Simulation summary

Ni2MnS4 in Imma by r2SCAN => bulk modulus 83 GPa
CaEu$_{2}$TaO$_{6}$ in P2$_{1}$/c by r2SCAN => Bader partial charge averaged over Ca sites 1.56 e, Bader partial charge averaged over Eu sites 1.87 e, Bader partial charge averaged over Ta sites 2.99 e, Bader partial charge averaged over O sites -1.38 e
BaAl$_{2}$S$_{4}$ in P4/nbm by r2SCAN+SOC => CBM effective mass 0.63 m_e
MgSc$_{2}$Se$_{4}$ spinel, zirconium substituting for scandium by r2SCAN with HSE06 band edges => zero-phonon transition energy for hole capture by the q = 0 defect 1.74 eV, lattice relaxation energy for hole capture by the 0 charge state 0.23 eV, average phonon energy for hole capture in charge state 0 30 meV, lower limit on the Huang–Rhys factor for hole capture by a center of charge 0 7.5, classical NMP hole-capture barrier (initial charge state 0) 2.50 eV, PL band maximum ħω_max for radiative capture of a VBM hole in charge state 0 1.51 eV
Sr$_{2}$UNpO$_{6}$ in P2$_{1}$/c by r2SCAN+U => VBM offset between the two spin channels 2.82 eV, CBM offset between the two spin channels 0.59 eV
monoclinic NbO(PO$_{4}$) in P2$_{1}$/c by HSE06 => theoretical bandgap 4.11 eV
CuPtPS2 in Cmc21 by r2SCAN + SOC (remark: The undoped crystal's own electrons and holes change the coefficient by 10 μV/K or more up to 10¹⁹ per cm³ at 300 K, up to 10¹⁹ at 600 K and up to 10²⁰ at 900 K, and the second set's often at heavier doping and lower temperature too. Those values, of which some even have their sign reversed, hang on the gap, and on giving electrons and holes the same relaxation time. r2SCAN usually makes a gap too narrow. HSE06 gives these bands a gap of 0.71 eV) => intrinsic σ/τ along c at 300 K 0.12 ×10¹⁸ per Ω m s, intrinsic σ/τ along c at 600 K 1.0 ×10¹⁸ per Ω m s, intrinsic σ/τ along c at 900 K 2.8 ×10¹⁸ per Ω m s
Zr$_{2}$RhAu in P4/mmm by r2SCAN => Fermi-level density of states g(E$_{F}$) in the presence of SOC 0.81 per eV per atom
MgGeN2 in Cm, N on Ge's site, site 2a at 0.5 0 0.51 by r2SCAN with HSE06 band edges => zero-phonon transition energy for hole capture by the q = -1 defect 1.76 eV, lattice relaxation energy for hole capture by the -1 charge state 0.59 eV, average phonon energy for hole capture in charge state -1 89 meV, lower limit on the Huang–Rhys factor for hole capture by a center of charge -1 6.6, classical NMP hole-capture barrier (initial charge state -1) 0.59 eV, PL band maximum ħω_max for radiative capture of a VBM hole in charge state -1 1.17 eV
Ni$_{2}$IrZn$_{8}$ in C2/m by r2SCAN => unscreened intraband plasma energy 5.05 eV, smallest eigenvalue of the unscreened plasma frequency tensor 4.55 eV, lowest-energy plasmon 14.56 eV, negative of the ratio of the real to the imaginary part of the permittivity at 633 nm 0.15, solar-weighted absorptance of an optically thick sample 38 %, visible light transmittance of a 10 nm film 27 %
Ba$_{3}$CaFeRuO$_{9}$ in P3m1 by vdW-DF-cx+U => D(E) averaged from about 0.4 eV below to about 0.4 eV above E$_{F}$ 0.377 states/eV per atom, spin polarization ratio near the Fermi energy 75.75 %, largest local magnetic moment (spin contribution) 2.936 μB
cubic PbTe (100) with a cubic RuSi (100) overlayer by r2SCAN+rVV10 => W$_{sep}$ 1.60 J/m², minimum interfacial distance 2.67 angstrom, interfacial dipole 0.151 eV
PbBr$_{2}$ in Pca2$_{1}$ by HSE06+D3 => theoretical bandgap 3.32 eV; vs observed: PbBr2 (Pnma): band gap = 4.1 eV (8 K, two-photon excitation spectroscopy)
Hf5Pd3 in P4/mmm by HSE06 (remark: doubtful: it includes the strain energy of another functional's geometry) => formation enthalpy -0.60 eV/atom
FeCH$_{3}$PO$_{3}$·H$_{2}$O in P2$_{1}$ by r2SCAN+rVV10 => T$_{ord}$ (mean field) 35 K, Weiss temperature -56 K, magnon bandwidth 6.1 meV, speed of the fastest magnons 2.2 km s⁻¹
Sr3UZr2N6 in C2/m, at 300 K by r2SCAN (remark: metallic, and in good metals electrons carry most of the heat; the lattice part leaves out scattering by electrons, so may be too high) => lattice thermal conductivity 7.1 W/mK, lattice thermal conductivity without isotope scattering 7.1 W/mK, lattice thermal conductivity at a crystallite size of 100 nm 4.8 W/mK, lattice component of thermal diffusivity 3.0 mm²/s, constant-volume heat capacity 2.33 MJ/(m³ K), anharmonic phonon linewidth as a percentage of phonon frequency (weighted by heat capacity) 2.2